DFT results

Within DFT (r2SCAN), Cu2MnS2Se2Sn (C2) is found to have an electron effective mass of 0.18 electron masses. InSbSe3 (Pnma) was studied in HSE06+D3, where its volume equals 26 Å³ per atom. Within r2SCAN+rVV10, a LaNi2(111) (Fd-3m)/SrPd5(10-10) (P6/mmm) stack is found to have a shortest distance across of 2.50 Å and a contact potential of -2.04 eV. Within r2SCAN+rVV10, the (171) face of zirconium copper silicide Zr2CuSi4 (Cmcm) is found to have a surface energy of 2.0 J/m². Within DFT (r2SCAN), F7GeIn (P21) (remark: without LO-TO splitting) is found to have a highest zone-center phonon of 684 cm⁻¹. intermetallic CrPd3Cu (C2/c) was studied in DFT (r2SCAN), where its field gradient Vzz (Cr) equals 0.46 ×10²¹ V/m², its field gradient's asymmetry (Cr) equals 0.50, its quadrupole coupling size (Cr) equals 1.67 MHz, its highest NQR line (Cr) equals 0.868 MHz, its field gradient Vzz (Cu) equals -2.00 ×10²¹ V/m² and its field gradient's asymmetry (Cu) equals 0.45. Within r2SCAN+rVV10, MgGa2Se4 (magnesium gallium selenide) (I-42m) is found to have a bulk over shear modulus of 2.07, a longitudinal sound speed of 3.95 km/s, a transverse sound speed of 2.14 km/s, a mean sound speed of 2.39 km/s, a Debye temperature of 244 K and a minimum lattice thermal conductivity of 0.54 W/(m K). the lithium scandium oxide LiSc2O3 (C2/m) was studied in DFT (r2SCAN), where its magnetic moment equals 0.0 μB per atom. Within DFT (r2SCAN), the terbium nickel germanide TbNiGe3 (Cmmm) is found to have a resistivity times mean free path along worst axis of 53.9 ×10⁻¹⁶ Ω m². Within r2SCAN+SOC, the strontium zinc arsenide Sr2ZnAs2 (Cmc21) (remark: The undoped crystal's own electrons and holes change the coefficient by 10 μV/K or more up to 10¹⁸ per cm³ at 900 K, and the second set's often at heavier doping and lower temperature too. Those values hang on the gap, and on giving electrons and holes the same relaxation time. r2SCAN usually makes a gap too narrow. HSE06 gives these bands a gap of 1.12 eV) is found to have a undoped Seebeck coefficient (a, 600 K) of -58 μV/K, a undoped Seebeck coefficient (a, 900 K) of -124 μV/K, a undoped Seebeck coefficient (b, 600 K) of -437 μV/K, a undoped Seebeck coefficient (b, 900 K) of -222 μV/K, a undoped Seebeck coefficient (c, 600 K) of -608 μV/K and a undoped Seebeck coefficient (c, 900 K) of -395 μV/K. Within r2SCAN+rVV10, C20H16Br2 (P-1) is found to have an electron effective mass of 1.70 electron masses. Within DFT (r2SCAN), the silver titanium sulfide AgTi6S12 (C2/m) is found to have a bulk modulus of 39 GPa. the gadolinium hafnium boride Gd2HfB4 (C2/m) was studied in DFT (r2SCAN), where its volume equals 14 Å³ per atom. the hafnium chromium nitride Hf2CrN3 (Immm) was studied in OFR2, where its density of states within about 0.2 eV of the Fermi level equals 0.269 states/eV per atom, its spin polarisation near the Fermi level equals -22.12 % and its largest spin moment on one atom equals 2.662 μB. Within DFT (r2SCAN), the lead europium zirconium oxide PbEuZr2O6 (Imm2) is found to have a magnetic moment of 0.7 μB per atom. Within r2SCAN+rVV10, from the Fermi surface, the barium cobalt phosphide BaCo2P2 (I4/mmm) is found to have a mean plasma frequency of 4.25 eV. the potassium chromium neptunium sulfide K2Cr2NpS6 (C2/m) was studied in DFT (r2SCAN), where its electron density of states mass equals 1.6 m_e, its effective density of conduction states at 300 K equals 4.9e+19 per cm³, its distance to the next conduction band of its spin equals 0.42 eV, its distance to the conduction bottom of the other spin equals 0.91 eV, its hole mass equals 8.4 m_e and its hole density of states mass equals 7.8 m_e. Within DFT (r2SCAN), the yttrium aluminum selenide Y2AlSe (Cmcm) is found to have a states at the Fermi level of 0.42 per eV per atom. Within harmonic phonons (r2SCAN+U, with PBEsol+U's Born charges), the yttrium copper magnesium oxide Y8Cu7MgO20 (P1) is found to have a root-mean-square displacement of Mg along one axis at 298 K by r2SCAN+U of 0.078 Å and a mean frequency of Mg's vibrations by r2SCAN+U of 329 cm⁻¹. Within r2SCAN+rVV10, the chromium zirconium telluride Cr2ZrTe4 (P21/m) is found to have a largest atomic moment of 3.62 μB, a magnetisation of 0.00 T, a size of the spin polarisation at Fermi level of 0.00 % and a lead of parallel spins over the best other order of -5 meV per magnetic atom. Within a fit to the RPA's screening (on r2SCAN's bands), CuAlTe2 (copper aluminum telluride) (Pmc21) is found to have an inverse range of the screening of 1.18 Å⁻¹. CrF6Hg3O2 (R-3m) was studied in r2SCAN+U+rVV10, where its magnetic moment equals 0.2 μB per atom. Within r2SCANh, Al2AsGa2Sb3 (C2) (remark: without LO-TO splitting) is found to have a highest zone-center phonon of 339 cm⁻¹. Tl2SnAs2Se6 (P-3) was studied in hybrid DFT (HSE06), where its computed band gap equals 1.1 eV. As measured, it has a band gap of 1.08 eV (powder, diffuse reflectance).